{"compound": "In3P2Sb", "space_group": "I4/mmm", "method": "MACE-MPA-0 (machine-learned potential)", "formation enthalpy [eV/atom]": 0.06}
{"compound": "SrLaAlO4", "space_group": "I4mm", "method": "G0W0@r2SCAN (with r2SCAN's spin-orbit coupling added)", "calculated Eg^dir (G0W0+SOC) [eV]": 5.67, "calculated G₀W₀+SOC gap difference Eg(direct) − Eg(fundamental) [eV]": 0.22}
{"compound": "CaMg14Hf intermetallic", "space_group": "P4/mmm", "method": "r²SCAN", "volume per atom [A^3/atom]": 23.2}
{"compound": "TcNi intermetallic", "space_group": "P4/mmm", "method": "r²SCAN", "formation enthalpy [eV/atom]": 0.05}
{"compound": "Pu4Cl5F4", "space_group": "I4/m", "method": "r2SCAN+U", "Pu 6d electron count per atom (filled states)": 1.0, "band center ε_6d − EF of occupied Pu states [eV]": -6.97, "Pu 5f electron count per atom (filled states)": 5.8, "band center ε_5f − EF of occupied Pu states [eV]": -1.01, "Cl 3p electron count per atom (filled states)": 5.3, "band center ε_3p − EF of occupied Cl states [eV]": -6.08}
{"compound": "HoNiBi intermetallic", "space_group": "F-43m", "method": "r²SCAN", "remark": "signs depend on the cell's orientation", "piezoelectric strain constant d14 [pC/N]": 4.2}
{"compound": "calcium chromium nitride Ca3Cr3N5", "space_group": "P-1", "system": "T/K = 600", "method": "r²SCAN", "phonon thermal conductivity [W/m·K]": 1.8, "phonon thermal conductivity of the isotopically pure crystal [W/m·K]": 1.8, "lattice contribution to the thermal conductivity with 100 nm grains [W/m·K]": 1.6, "lattice thermal diffusivity (D_lat) [mm²/s]": 0.62, "CV [MJ/(m³ K)]": 2.92, "heat-capacity-weighted anharmonic linewidth (% of frequency)": 6.4}
{"compound": "pyrochlore Y2Ru2O7", "system": "biaxial ε∥ = -3%, (001) plane", "method": "r²SCAN", "net magnetization [Bohr magnetons per atom]": 0.36}
{"compound": "plutonium cobalt carbide PuCoC2", "space_group": "Amm2", "method": "r²SCAN", "shear modulus [GPa]": 97.3, "modulus of elasticity [GPa]": 244, "Poisson's ratio ν": 0.26, "theoretical density [g/cc]": 11, "modulus of hydrostatic compression [GPa]": 159, "elastic anisotropy (universal index)": 0.50}
{"compound": "α-Pt2Si", "system": "+2% uniaxial deformation along [001]", "method": "PBEsol", "ρ(300 K) [μΩ·cm]": 4.2, "measured": "Pt2Si (I4/mmm): resistivity 35.2 μΩ cm (film, 295 K, four-point probe)"}
{"compound": "silver cadmium indium sulfide AgCd2InS4", "space_group": "I-42m", "system": "Mn_{In}, optimal growth conditions for forming the defect", "method": "r2SCAN+rVV10 with HSE06 band edges", "ΔEf(q = -1) with the Fermi energy at the VBM [eV]": 1.41}
{"compound": "lanthanum magnesium tin germanide LaMg2SnGe", "space_group": "I4mm", "method": "r²SCAN", "La 5d PDOS at EF (states/eV/La atom)": 0.95, "La 4f PDOS at EF (states/eV/La atom)": 0.14, "Sn 5s PDOS at EF (states/eV/Sn atom)": 0.060, "Sn 5p PDOS at EF (states/eV/Sn atom)": 0.42, "Ge 4s PDOS at EF (states/eV/Ge atom)": 0.060, "Ge 4p PDOS at EF (states/eV/Ge atom)": 0.39}